Calculated properties

Within r²SCAN+rVV10, Ag1 Al1 Se4 Si1 (No. 82) is found to have a volume per atom of 25 Å³ per atom.
Within r2SCAN, IrBiSe (P213) is found to have a volume per atom of 21 Å³ per atom.
Within r2SCAN, VCr2Pt9 (P4/mmm) is found to have a volume per atom of 15 Å³ per atom.
Within r²SCAN+U, Cu1 O12 P3 Ti2 (No. 9) is found to have a volume per atom of 13 Å³ per atom.
Ir2 Rh1 Zn8 (No. 71) was studied in r2SCAN, where its volume per atom equals 14 Å³ per atom.
Au1 Br6 Rb2 Sb1 (No. 1) was studied in r²SCAN+rVV10, where its volume per atom equals 35 Å³ per atom.
pyrochlore neodymium stannate was studied in r²SCANh, where its volume per atom equals 13 Å³ per atom.
Ga6InP6Sb (R3m) was studied in r2SCAN, where its volume per atom equals 22 Å³ per atom.
In experiments on CsNbF6 (R-3), the volume is 18.22 Å³/atom (diffraction). cesium hexafluoroniobate (No. 166) was studied in PBEsol, where its volume per atom equals 20 Å³ per atom.
Within r2SCAN, Li1 S1 Se1 Tl1 (No. 9) is found to have a volume per atom of 25 Å³ per atom.
Within r2SCAN, In1 La5 Sn3 (No. 193) is found to have a volume per atom of 32 Å³ per atom.
Within r2SCAN, Ba2 Cu3 Mg1 Sb4 (No. 115) is found to have a volume per atom of 25 Å³ per atom.
CrRePt6 (P4/mmm) was studied in rMS-RPBEl, where its volume per atom equals 15 Å³ per atom.
Within r2SCAN, Al3 Ir2 Rh1 (No. 123) is found to have a volume per atom of 13 Å³ per atom.
Within PET-OMat-S (machine-learned potential), uranium digermanide (No. 65) is found to have a volume per atom of 20 Å³ per atom.
Within LDA, Cd2Ti4SiC (P2/m) (1 + 1 superlattice) is found to have a volume per atom of 16 Å³ per atom.
BaRh2Sn2 (Fddd) was studied in r2SCAN, where its volume per atom equals 25 Å³ per atom.
Al2 Ga1 P3 (No. 119) was studied in PBEsol, where its volume per atom equals 20 Å³ per atom.
Ir5 Ti1 (No. 216) was studied in LDA, where its volume per atom equals 15 Å³ per atom.
LaTaSbO (P4/nmm) was studied in HSE06, where its volume per atom equals 21 Å³ per atom.
Within r2SCAN, h-ZrRuP (P-62m) is found to have a volume per atom of 15 Å³ per atom.
Within r2SCAN, Hf3 Mn2 Ni1 (No. 123) is found to have a volume per atom of 16 Å³ per atom.
Within r2SCAN, Ag1 Cu1 Ga2 Se4 (No. 121) is found to have a volume per atom of 23 Å³ per atom.
Within r²SCAN+rVV10, La3 O1 Sn1 (No. 221) is found to have a volume per atom of 26 Å³ per atom.
Experiment gives PtB (P63/mmc) a volume of 9.91 Å³/atom (diffraction). PtB (Fmmm) was studied in LDA, where its volume per atom equals 13 Å³ per atom.
Al2 Pd5 Si1 (No. 55) was studied in r2SCAN, where its volume per atom equals 14 Å³ per atom.
Cr4 Cu1 Se8 Ti1 (No. 216) was studied in r2SCAN, where its volume per atom equals 21 Å³ per atom.
Within r2SCAN, a random alloy of Si0.967W0.033C (F-43m) is found to have a volume per atom of 10 Å³ per atom.
Ni1 Pt1 Si1 (No. 129) was studied in PBEsol, where its volume per atom equals 13 Å³ per atom.
Fe2 Rh5 Sn1 (No. 55) was studied in r2SCAN, where its volume per atom equals 14 Å³ per atom.
Within r2SCAN, As1 Mn1 Pd1 (No. 189) is found to have a volume per atom of 16 Å³ per atom.
Within r²SCAN+rVV10, C13H13NO (P-1) is found to have a volume per atom of 9 Å³ per atom.